DFT results

According to DFT (r2SCAN), TiY$_{2}$Ge$_{2}$ (#127) has an average Bader volume per Y atom of 16.7 Å^3, an average Bader volume per Ti atom of 19.7 Å^3 and an average Bader volume per Ge atom of 28.2 Å^3. According to r²SCAN+U, ScFeSr$_{2}$O$_{5}$ (#36) (remark: without LO-TO splitting) has an ω$_{max}$(Γ) of 659 cm⁻¹. When ScFeSr2O5 (Ima2) is measured, the highest zone-centre phonon is 697 cm⁻¹ (powder, 295 K, Raman). According to DFT (r2SCAN), Zn$_{5}$Pt$_{4}$La$_{2}$ (#69) has a plasma frequency of 3.25 eV, a r.m.s. Fermi speed of 4.60 ×10⁵ m/s, an electrical resistivity times electron MFP of 23.2 ×10⁻¹⁶ Ω m², a minimum plasma frequency of 3.06 eV, a Drude plasma energy (maximum over directions) of 3.60 eV and a product of resistivity and electron mean free path along the most favourable axis of 22.0 ×10⁻¹⁶ Ω m². According to DFT (r2SCAN), N-site Ge (site 1 of 2) in zinc nitride (#206) (1/16 substitution) has a M$_{tot}$ per cell of 1.072 μ_B and a maximum spin magnetic moment on a single atom of 0.260 μ_B. According to WC, tetragonal scheelite bismuth orthovanadate (#88) has a calculated largest spacing between adjacent energy levels near the Fermi level of 2.153 eV and a calculated energy gap between occupied and unoccupied states of 2.153 eV. At the r²SCAN+rVV10 level, In$_{4}$CdP$_{4}$Se (#160) (600 K) shows a frequency at which the normalised accumulated lattice thermal conductivity reaches 50% of 51 cm⁻¹ and a frequency at which the normalised accumulated lattice thermal conductivity reaches 90% of 91 cm⁻¹. At the DFT (r2SCAN) level, AlInY (#187) shows an imaginary dielectric function ε$_{2}$ (interband only) at 3 eV of 16 and an imaginary dielectric function ε$_{2}$ (interband only) at 5 eV of 6.3. According to hybrid DFT (HSE06), TlAuRbSb (#38) has a calculated band gap including spin-orbit coupling of 0.00 eV. According to DFT (r2SCAN), a (210)-oriented surface of HgScHo (#62) has an E$_{surf}$ of 1.3 J/m2. According to DFT (r2SCAN), GaBaAsO (#186) has a Ga–O nearest-neighbor distance of 1.85 Å, a Ga–As nearest-neighbor distance of 2.54 Å and a Ba–O nearest-neighbor distance of 2.56 Å. At the DFT (r2SCAN) level, Ag$_{5}$Li$_{2}$F$_{12}$ (#2) shows a shear modulus μ of 18 GPa and an elastic modulus (E) of 47 GPa. At the DFT (r2SCAN) level, GaRuMg (#38) shows an imaginary dielectric function ε$_{2}$ (interband only) at 0.5 eV of 18, an imaginary dielectric function ε$_{2}$ (interband only) at 0.75 eV of 21, an imaginary dielectric function ε$_{2}$ (interband only) at 1 eV of 20, an imaginary dielectric function ε$_{2}$ (interband only) at 1.25 eV of 18, an imaginary dielectric function ε$_{2}$ (interband only) at 1.5 eV of 17 and an imaginary dielectric function ε$_{2}$ (interband only) at 2 eV of 17.